Computed values

Crystal, Space group, Case, experiment, Method, Result
BaCaS2, P63/mmc, -, -, PBEsol, "softest optical mode frequency at q = 0 (negative if unstable) 61.12 cm-1; κ_l,avg (300 K) 4.369 W m⁻¹ K⁻¹; lattice thermal conductivity κ_⊥ (normal to c) at 300 K 4.567 W m⁻¹ K⁻¹; c-axis lattice thermal conductivity at 300 K 3.973 W m⁻¹ K⁻¹; isotropic average of the lattice thermal conductivity tensor at 300 K in the absence of isotopic disorder 4.420 W m⁻¹ K⁻¹"
Y4CCl6, "Pbam, orthorhombic", -, -, r2SCAN+rVV10, Bader volume averaged over Y sites 14.9 Å^3; Bader volume averaged over C sites 21.3 Å^3; Bader volume averaged over Cl sites 30.6 Å^3
Lu3GaN, "Pm-3m, cubic", cell parameters taken from Sc3GaN, -, rev-vdW-DF2, D(E) averaged from about 0.2 eV below to about 0.2 eV above E_F 0.289 states/eV per atom
SrPd2Sn4(010) surface, "Cmcm, orthorhombic", -, -, r2SCAN+rVV10, WF 4.35 eV
nonacobalt octasulfide, "Fm-3m, cubic", -, -, r2SCAN, bulk modulus K 116 GPa
chromic sulfate, "P21/c, monoclinic", -, -, r2SCAN+U, largest sphere-integrated spin magnetic moment 2.43 Bohr magnetons; ΔE (lowest non-altermagnetic order minus lowest altermagnetic order) -1.1 meV per magnetic atom
ZnMnGa4Se8, "C2, monoclinic", -, -, HSE06, high-frequency dielectric constant 6.40; refractive index 2.53; birefringence magnitude 0.032; below-bandgap Fresnel reflectance 0.188; electronic polarizability 51.9 Å³ per formula unit
NiCuSb2, "P-3m1, trigonal", -, volume = 18.26 Å³/atom (diffraction), PBEsol, V/N 17.9 Å³ per atom